Computed values

formula & symmetry & system & theory & remark & average linear CTE at 300 K [ppm/K] & Gruneisen gamma at 300 K & Cp at 300 K [J/(mol K)] & third-law entropy at 298.15 K [J/(mol K)] & expt. \\
\hline
Nb6IrRh & Pm-3 & - & DFT-r2SCAN & - & 5.505 & 1.585 & 194.00 & 263.92 & - \\
GaIn3N4 & Cm & - & PET-OMAD-S (machine-learned potential) & - & 4.138 & 0.772 & 155.20 & 175.12 & - \\
SrCaMo2O8 & I-4 & - & PET-OMAD-S (machine-learned potential) & - & 14.82 & 1.403 & 234.4 & 264.2 & - \\
zinc-blende CdTe & F-43m & - & DFT-PBEsol & - & 5.282 & 0.559 & 48.82 & 95.02 & linear thermal expansion coefficient 4.9 10⁻⁶/K (zincblende, average), Grüneisen parameter -0.85 (limit T to 0 K, from thermal data), heat capacity 50.4 J/(mol K) (300 K), standard entropy 100 J/(mol K) (single crystal, 298 K) \\
GaNbO6Sr2 & I4/m & - & PET-OMAD-S (machine-learned potential) & doubtful: the cell is unstable against strain in DFT & 10.54 & 1.868 & 206.3 & 225.7 & - \\
iron (Fe) & Fm-3m & at 5 GPa & DFT-r2SCAN & doubtful & 8.471 & 2.131 & 24.12 & 25.95 & Fe (Im-3m) at ambient pressure: Grüneisen parameter 1.6 (derived from expansion, compressibility and heat capacity), heat capacity 25 J/(mol K), standard entropy 27.2 J/(mol K) (from free-energy function at 298.15 K); Fe (α, Im-3m) at ambient pressure: linear thermal expansion coefficient 12 10⁻⁶/K \\
antifluorite Na2S & Fm-3m & - & PET-OMAD-S (machine-learned potential) & - & 32.09 & 1.606 & 73.98 & 97.56 & heat capacity 82.89 J/(mol K), standard entropy 23.4 cal/(mol K) (298 K) \\
zinc-blende gallium nitride (GaN) & F-43m & - & DFT-r2SCAN & - & 3.617 & 0.835 & 35.10 & 31.90 & GaN (P63mc): heat capacity 35.2 J/(mol K), standard entropy 36.5 J/(mol K) (powder, 298 K, heat-capacity calorimetry); GaN (hexagonal, P63mc): linear thermal expansion coefficient 5.59 10⁻⁶/K (used for in-plane mismatch) \\
Ga4NP3 & Cm & - & DFT-r2SCAN & - & 5.694 & 0.860 & 169.92 & 194.24 & - \\
tetragonal O3SnTi & P4mm & - & DFT-r2SCAN & - & 10.41 & 0.729 & 100.80 & 119.95 & - \\
B2 ScRh & Pm-3m & - & PET-OMAD-S (machine-learned potential) & - & 10.12 & 1.761 & 47.50 & 63.00 & - \\
Al2Co & Fm-3m & - & DFT-PBEsol & - & 9.275 & 1.363 & 68.61 & 74.88 & - \\